First-principles data

Task: estimate the rVV10 result for CuBr3 (C2/m).
Answer: min. optical phonon freq. at Γ (imag. as negative) 32.10 cm-1

Q: What does r2SCAN+rVV10 give for BaLa4Te5 (C2/m, monoclinic)?
A: The D(EF) is 0.60 per eV per atom.

Task: estimate the DFT (LDA) result for Ga2PN (Cm).
Answer: mixing energy relative to GaN and GaP in the P63mc structure 234.4 meV/atom

Task: estimate the r2SCAN shifted to the HSE06 gap result for Na4AgAuAs2 (C2/m).
Answer: direct absorption onset at α = 10 μm⁻¹ 1.46 eV and ideal solar cell efficiency for a 0.5 μm thick absorber with direct absorption only 27.0 %

Q: What does r2SCAN with HSE06 band edges give for a v_{Ba} center in BaAgSeF (P4/nmm, tetragonal) (at the allowed chemical potentials that minimize its formation energy) (remark: further charges may be stable)?
A: The formation energy for EF in the middle of the band gap is 0.39 eV.

Task: estimate the AFQMC on cohesion (against r2SCAN) result for ordered Mg0.5Zn0.5O (P3m1, trigonal).
Answer: AFQMC correction to the cohesive energy -0.02 eV/atom

Q: What does DFT (r2SCAN) give for In3O3N (R-3m, rhombohedral)?
A: The average on-site force constant of In is 248 N/m, the average on-site force constant of O is 163 N/m and the average on-site force constant of N is 262 N/m.

Q: What does DFT (r2SCAN) give for NiScS2 (P3m1, trigonal)?
A: The ρλ along the worst axis is 31.5 ×10⁻¹⁶ Ω m² and the charge-current spin polarization Pj is -59 %.

Task: estimate the r2SCAN+rVV10 with HSE06 band edges result for a P_{S} center in bismuthinite (Bi2S3) (Wyckoff position 4c at (0.05, 0.25, 0.63)).
Answer: (3+/-) charge transition level above the VBM 0.97 eV and (3+/-) charge transition level below the CBM 1.01 eV

Task: estimate the DFT (r2SCAN) result for RuAl2 (I4/mmm, tetragonal).
Answer: E_form -0.75 eV/atom

Q: What does DFT-PBEsol give for Ba3MnN3 (P6_3/m, hexagonal)?
A: The resistivity at 300 K with current parallel to a is 2300 micro-ohm cm and the resistivity ρc at T = 300 K is 78 micro-ohm cm.

Q: What does DFT (r2SCAN) give for HfRu5Ga4 (P4/mmm, tetragonal)?
A: The reflectivity at 450 nm is 43 %, the reflectivity at 550 nm is 43 %, the reflectivity at 633 nm is 37 % and the reflectivity at 650 nm is 36 %.

Q: What does DFT (r2SCAN) give for the (110) surface plane of GdVO4 (I4_1/amd, tetragonal) (outermost layer 2 O, subsurface GdV)?
A: The local moment on the gadolinium atoms nearest the surface is 6.85 μ_B.

Q: What does r2SCAN with spin–orbit coupling give for PbPdO2 (Imma) (remark: The undoped crystal's own electrons and holes change the coefficient by 10 μV/K or more up to 10¹⁹ per cm³ at 300 K, up to 10²⁰ at 600 K and up to 10²⁰ at 900 K, and the second set's often at heavier doping and lower temperature too. Those values hang on the overlap, and on giving electrons and holes the same relaxation time. r2SCAN can close a real gap. HSE06 gives these bands a gap of 0.94 eV)?
A: The Seebeck tensor component Scc at 300 K without doping is 28 μV K⁻¹, the Seebeck tensor component Scc at 600 K without doping is 18 μV K⁻¹ and the Seebeck tensor component Scc at 900 K without doping is 15 μV K⁻¹.

Measurements on Bi2OS2 (P4/nmm) find an optical gap of 0.99 eV (from a Tauc plot that assumes a direct transition, at an unstated temperature, by diffuse reflectance, on a powder).
Task: estimate the HSEsol result for Bi2OS2 (P4/nmm, tetragonal).
Answer: calculated Eg^dir 1.317 eV

Q: What does r2SCAN+rVV10 give for ordered Hf0.75Ti0.25O2 (I-42m, tetragonal)?
A: The net magnetization is 0.00 μB/atom.

Task: estimate the HSE06 with spin–orbit coupling result for CB electrons in KNaSO4 (P-3m1, trigonal).
Answer: S at carrier concentration 1e+18 cm⁻³ and T = 900 K -556 μV K⁻¹, S at carrier concentration 1e+19 cm⁻³ and T = 900 K -360 μV K⁻¹ and S at carrier concentration 1e+20 cm⁻³ and T = 900 K -174 μV K⁻¹

Task: estimate the DFT (r2SCAN) result for Gd3O4Br (Cmcm, orthorhombic).
Answer: m*h,a 2.5 m_e, hole mass along the b-axis 2.7 m_e and c-axis hole mass mh,c 11 m_e

Task: estimate the DFT (r2SCAN) result for CaAuSi (Pnma, orthorhombic).
Answer: Au 5d orbital occupancy per atom 9.6, Au 5d-band center vs. EF (occupied states) -5.29 eV, Si 3p orbital occupancy per atom 3.6 and Si 3p-band center vs. EF (occupied states) -2.80 eV

Q: What does r2SCAN+rVV10 give for PtPb3Bi (P4_2/mnm, tetragonal)?
A: The unscreened intraband plasma energy is 4.01 eV, the smallest principal Drude plasma energy ħω_p is 3.54 eV, the position of the lowest plasmon resonance is 13.13 eV, the negative of the ratio of the real to the imaginary part of the permittivity at 633 nm is 0.42, the absorptance averaged over the solar spectrum in the opaque limit is 31 % and the visible light transmittance of a 10 nm film is 17 %.

Q: What does r2SCAN+rVV10 give for GdErO2Br2 (P4mm, tetragonal)?
A: The me* in the ab plane is 40 m_e.

Task: estimate the DFT (r2SCAN) result for NbMnCo (Imma).
Answer: V/N 13.3 Å³ per atom

Task: estimate the DFT (r2SCAN) result for Th2Pd (I4/mcm, tetragonal).
Answer: reflectivity at 450 nm 69 %, reflectivity at 550 nm 73 %, reflectivity at 633 nm 72 % and reflectivity at 650 nm 71 %

Q: What does DFT (r2SCAN) give for V4SnSiC2 (P-6m2, hexagonal)?
A: The Si 3p-band center vs. EF (occupied states) is -3.68 eV, the C 2p orbital occupancy per atom is 3.3 and the C 2p-band center vs. EF (occupied states) is -4.59 eV.